{"formula": "Rh5Si2B", "sg": "Pbam", "xc": "r2SCAN", "PDOS(E_F) of rhodium 4d orbitals per eV per atom of Rh": 0.52, "PDOS(E_F) of silicon 3p orbitals per eV per atom of Si": 0.087, "PDOS(E_F) of boron 2p orbitals per eV per atom of B": 0.077}
{"formula": "Cd2TeSe", "sg": "P-4m2", "case": "at 300 K", "xc": "r2SCAN+rVV10", "median mean free path (MFP) of heat-conducting phonons [nm]": 81, "median group velocity of heat-carrying phonons [km/s]": 1.6, "median lifetime of the phonons responsible for heat conduction [ps]": 46}
{"formula": "Co4GaAl3", "sg": "Pmmm", "xc": "r2SCAN", "unscreened free-carrier plasma energy ħω_p [eV]": 4.08, "lowest unscreened intraband plasma energy over electric-field directions [eV]": 3.64, "solar absorptance at zero transmittance [%]": 49, "T_vis of a 10 nm film [%]": 28, "average interband ε₂ between 800 and 2500 nm": 22}
{"formula": "ErRhSn", "sg": "P-62m", "xc": "r2SCAN", "remark": "without LO-TO splitting", "top zone-centre optical mode [cm⁻¹]": 186}
{"formula": "HgBeS2", "sg": "I-42d", "case": "S vacancy", "xc": "HSE06", "(2+/0) defect level above the top of the valence band [eV]": 1.14, "(2+/0) defect level below the bottom of the conduction band [eV]": 1.36}
{"formula": "GaHf4Ge3Te4", "sg": "P-42m", "case": "(001) surface plane", "xc": "r2SCAN", "workfunction [eV]": 4.7}
{"formula": "C7H11NO5", "sg": "P-1", "case": "uniaxial strain ε = +2% along [010]", "xc": "rVV10", "remark": "doubtful", "electron effective mass m* [m_e]": 7.35}
{"formula": "Ba2CaWO6(110) covered by BaZrO3(100)", "xc": "r2SCAN+rVV10 with HSE06 band edges", "valence band step from Ba2CaWO6 to BaZrO3 [eV]": 0.324, "conduction band step from Ba2CaWO6 to BaZrO3 [eV]": 0.759}
{"formula": "Sc6AsO12", "sg": "R-3", "xc": "r2SCAN", "enthalpy of formation [eV atom⁻¹]": -3.3}
{"formula": "B2 NiTi", "lab value": "band gap 0 eV (austenite, metallic, no gap)", "xc": "TPSS", "computed E_gap [eV]": 0.0}
{"formula": "RbScO2", "sg": "R-3m", "lab value": "RbScO2 (P63/mmc): volume 14.63 Å³/atom (diffraction)", "xc": "r2SCAN+rVV10", "average volume per atom [A^3/atom]": 14}
{"formula": "Ti2ReB2", "sg": "P4/mbm", "xc": "HSE06+SOC", "intrinsic conductivity normalised by the relaxation time τ at room temperature [×10¹⁸ per Ω m s]": 350, "intrinsic conductivity normalised by the relaxation time τ at 600 K [×10¹⁸ per Ω m s]": 350, "intrinsic conductivity normalised by the relaxation time τ at 900 K [×10¹⁸ per Ω m s]": 360}